Calculated properties

anatase hafnium dioxide was studied in DFT-PBEsol, where its frequency of the lowest Γ-point optical mode (negative values denote imaginary frequencies) equals 117.5 cm⁻¹, its average high-frequency dielectric constant equals 4.140, its direction-averaged lattice contribution to the thermal conductivity at room temperature equals 16.20 W/(m·K), its in-plane (⊥ c) lattice thermal conductivity at room temperature equals 19.88 W/(m·K), its average lattice thermal conductivity of the isotopically pure crystal at room temperature equals 16.26 W/(m·K) and its static refractive index n(0) averaged over directions equals 2.035. In experiments on HfO2 (phase not stated), the electronic permittivity is 4 (from refractive index squared), the thermal conductivity is 1.7 W/(m K) (typical insulator ceramic), the thermal conductivity is 1.14 W/(m K) (298 to 698 K) and the refractive index is 1.95 (infrared).

Within EAM (force field), nickel (Ni) is found to have a bulk elastic modulus of 180 GPa. In the lab, it shows a bulk modulus of 187.6 GPa (0 K).

Within DFT-r2SCAN, aluminium (Al) (at p = 10 GPa) is found to have an electron-phonon coupling strength λ of 0.272 and an electron MFP at room temperature of 41.40 nm. Measurements on Al (Fm-3m) at ambient pressure find an electron–phonon coupling constant of 0.4 (approximate).

Na2FeInO4 [P2/m] was studied in r²SCAN+U, where its cell volume per atom equals 12 A^3/atom.

Within DFT-PBEsol, C15 Al2Ca [Fd-3m] is found to have a bulk elastic modulus of 60 GPa. Experimentally, it has a bulk modulus of 47 GPa.

Within DFT-PBEsol, B3InP4 [P-4m2] is found to have a frequency of the lowest Γ-point optical mode (negative values denote imaginary frequencies) of 67.72 cm⁻¹.

Within DFT-PBE, ScGa2AlO6 [R-3] (R-3 order with 100% unlike pairs) is found to have a formation enthalpy of -2.5 eV/atom.

Within r²SCAN+rVV10, mercury(I) bromide (HgBr) [I4/mmm] is found to have a mass density of 7.80 g/cm3, a ΔE vs. competing phases of -61 meV per atom and a crystal binding energy relative to isolated atoms of 1.60 eV/atom. Measurements on it find a density of 7.51 g/cm³.

FeCrF6 (iron chromium fluoride) [P21/c] was studied in r²SCAN+U fit to orders, where its magnon bandwidth from energy mapping equals 40 meV, its paramagnetic Curie temperature θp by total-energy mapping of magnetic orders equals -309 K, its magnon velocity from energy mapping equals 9.1 km s⁻¹ and its Néel temperature in the mean-field approximation from a fit to the energies of magnetic configurations equals 343 K.

Within DFT-PBEsol, AuGa2 intermetallic [Fm-3m] is found to have a density of states within about 0.2 eV of the Fermi energy of 0.308 states/eV per atom, a mean carrier speed at the Fermi energy of 11.17 10⁵ m/s, a Drude plasma energy ħω_p averaged over directions of 7.623 eV and a ρ × λ (directional average) of 10.25 10⁻¹⁶ Ω m².

La3Pt7Al2 intermetallic [R-3m] was studied in DFT-PBE, where its theoretical energy band gap equals 0.0 eV.

Within SevenNet-0 (machine-learned potential), Nb2Hf2C3 (niobium hafnium carbide) [I4/mmm] is found to have a Hill shear modulus of 96.70 GPa, an E_VRH of 254.2 GPa, a C11 of 467.6 GPa, a C12 of 119.7 GPa, a C13 of 128.8 GPa and a C33 of 374.9 GPa.

Within DFT-r2SCAN, Lu2O5S [Cc] is found to have a mass density of 7.84 g/cm3, a ΔE vs. competing phases of 108 meV per atom and a crystal binding energy relative to isolated atoms of 6.09 eV/atom.

Tl2PtTiSe4 (thallium platinum titanium selenide) [I4/mcm] was studied in r²SCAN+rVV10, averaged at 300 K, where its average hole effective mass equals 0.637 m0.

AsCl2H [P212121] was studied in r²SCAN+D4, where its mass density equals 2.77 g/cm3 and its ΔE vs. competing phases equals 53 meV per atom.

Within DFT (LDA), a nanosheet of niobium(IV) selenide (NbSe2) (two monolayers in the same orientation, selenium above selenium) is found to have a density of states within about 0.2 eV of the Fermi energy of 0.880 states/eV per atom.

Within r²SCAN with independent particles and HSE06's gap, at long wavelengths, In2PO2N [Cmc21] is found to have a static birefringence Δn (IPA) of 0.192 and an independent-particle refractive index in the long-wavelength limit of 2.60.

CaFeSi2O6 [C2/c] was studied in DFT-PBE, where its mass density equals 3.59 g/cm3, its ΔE vs. competing phases equals 76 meV per atom and its crystal binding energy relative to isolated atoms equals 5.96 eV/atom. Experiment gives it a density of 3.5 g/cm³ (hedenbergite, relative density of natural mineral).

Cu5ZnAl3 intermetallic [P-62m] was studied in DFT-PBE, where its formation enthalpy equals -0.1 eV/atom.

KB3C [Pnma] was studied in DFT-r2SCAN, where its formation enthalpy equals 0.1 eV/atom.

Within r²SCAN with the coupling to phonons, SrPtAl2 intermetallic [Cmcm] is found to have an electronic heat capacity coefficient γel (r2SCAN functional) of 5.69 mJ/(mol K²).

calcium carbodiimide (CaCN2) [R-3m] (under biaxial strain of +0.75% in the (0001) plane) was studied in WC, where its cell volume per atom equals 15 A^3/atom. Experiment gives unstrained CaCN2 (R-3m) a volume of 14.54 Å³/atom (diffraction).

YScTi2O6 [P-3m1] was studied in DFT-PBE, where its density of states within about 0.2 eV of the Fermi energy equals 0.479 states/eV per atom, its DOS spin polarization near EF equals 58.03 % and its highest spin magnetic moment among all atomic sites equals 0.337 μB.

KCdI3 [Cmcm] (temperature: 300) was studied in PET-OMAD, anharmonic (SCPH) (on a structure that the potential relaxed and DFT didn't), where its MLIP-based SCPH lowest static phonon frequency of the superlattice at room temperature equals 17 cm⁻¹, its static frequency of the softest cell-doubling mode at room temperature (SCPH, machine-learned potential) equals 17 cm⁻¹, its SCPH phonon free energy at room temperature using a machine learning interatomic potential equals -88.5 meV per atom and its onset temperature of phonon stability (SCPH, ML potential) equals 0.0 K.

Li2UZrSe4 (lithium uranium zirconium selenide) [R-3m] was studied in DFT-r2SCAN (remark: the magnetic order is undecided), where its maximum local magnetic moment equals 2.53 μB, its saturation magnetization equals 0.20 T, its unsigned degree of spin polarisation at EF equals 33 % and its energy advantage of parallel spin alignment over the best alternative arrangement equals 0.0 meV per magnetic atom.

Within r²SCAN+D3(BJ)-ATM+SOC, RbLaS2 (rubidium lanthanum sulfide) [R-3m] (under biaxial strain of +2.4% in the (10-10) plane) is found to have a theoretical smallest direct gap of 3.175 eV.

B2N3U2Zr [Cmmm] was studied in DFT-r2SCAN, where its mass density equals 11.10 g/cm3, its ΔE vs. competing phases equals 85 meV per atom, its crystal binding energy relative to isolated atoms equals 6.78 eV/atom and its DOS(EF) equals 0.59 per eV per atom.

kalicinite (potassium hydrogen carbonate) was studied in r²SCAN+rVV10, where its cell volume per atom equals 12 A^3/atom. Experimentally, it has a volume of 12.78 Å³/atom (diffraction).

Within r²SCAN fit to orders, Monte Carlo, alpha-iron sesquioxide (transition: Néel) is found to have a Néel point from a spin-model fit to magnetic orders of 1162 K. As measured, it has a Néel temperature of 950 K (α, to weak ferromagnet).

Within DFT-r2SCAN, AlB2-type holmium diboride (under biaxial strain of -1% in the (0001) plane) is found to have a theoretical energy band gap of 0.0 eV.

B2Ba3Hf3O12 [P-62m] was studied in DFT-PBE, where its formation enthalpy equals -3.1 eV/atom.

YAlN2 (yttrium aluminum nitride) [P3m1] (+3% (0001) biaxial strain, out-of-plane dimension fixed) was studied in PBEsol+SOC (remark: doubtful), where its hole effective mass (harmonic mean over directions) equals 2.811 m0.